Computed values

crystal & space group & system & method & remark & result & observed \\
\hline
arsenolite (As$_4$O$_6$) & Fd$\bar{3}$m & - & r²SCAN & - & static dielectric constant ε$_0$ 4 & static permittivity = 3.3 (senarmontite type) \\
KLiF2 & Pnma & - & r²SCAN & - & density 2.47 g/cm^3; cohesive energy per atom 4.04 eV atom⁻¹ & - \\
LuCuS$_2$ & Pnma & - & r2SCAN, averaged at 300 K & - & mean hole effective mass m$_h$* 1.14 m₀ & - \\
Au2ReBr2Cl4 & P21212 & - & r2SCAN+rVV10 & - & formation energy from the elements -0.5 eV atom⁻¹ & - \\
rock-salt SrS & Fm$\bar{3}$m & - & PET-MAD-S 1.6 (machine-learned potential) & - & cell volume per atom 28 Å³/atom & volume = 27.14 Å³/atom (diffraction) \\
B2 LuAg & - & - & GGA-PBE & - & density of states within about 0.2 eV of the Fermi energy 0.534 states/eV per atom; mean Fermi velocity ⟨v$_F$⟩ 6.240 10⁵ m/s; intraband plasma frequency ω$_p$ (isotropic average) 5.338 eV; ρ × λ (directional average) 12.04 10⁻¹⁶ Ω m² & - \\
GeSiC$_2$ & R3m & - & GGA-PBEsol & doubtful & c-axis lattice thermal conductivity at 300 K 119.4 W m-1 K-1 & - \\
KMn$_2$O$_4$ & P2$_1$/m & - & r2SCAN+U & - & density 3.73 g/cm^3; energy above the lowest-energy combination of other phases -38 meV per atom & - \\
Na$_4$SSe & P4/mmm & biaxially strained by +2% in the (001) plane, cell otherwise fixed & GGA-PBEsol & doubtful & hole conductivity effective mass (directional harmonic mean) 0.825 m₀ & - \\
Nb$_2$AsTe$_2$ & P$\bar{3}$m1 & - & r2SCAN+D4 & - & magnetic moment per atom 0.1 Bohr magnetons per atom & - \\
Ba$_3$HBr$_5$ & Amm2 & - & r2SCAN+rVV10 & without LO-TO splitting & highest-frequency Γ mode without LO–TO splitting 686 cm^-1 & - \\
Ba3AlN3 & P63/m & - & r²SCAN & - & density 4.92 g/cm^3; energy above the lowest-energy combination of other phases 70 meV per atom; cohesive energy per atom 4.31 eV atom⁻¹ & - \\
chalcopyrite LiInTe$_2$ & - & - & a fit to the RPA's screening (on r2SCAN's bands) & - & inverse screening length μ 1.09 Å⁻¹ & - \\
RbKS & Pnma & - & r2SCAN+rVV10 & - & cell volume per atom 32 Å³/atom & - \\
Sr2CrNbO6 & I4/m & - & HSE & - & calculated bandgap energy 3.3 eV & Sr2CrNbO6 (Fm-3m): band gap = 2.36 eV (diffuse reflectance) \\
γ-MoC & - & under uniaxial strain of +1.5% in the [11$\bar{2}$0] direction & GGA-PBEsol & - & calculated bandgap energy 0.0 eV & unstrained MoC (NaCl type, Fm-3m): band gap = 0 eV (a metal, no gap) \\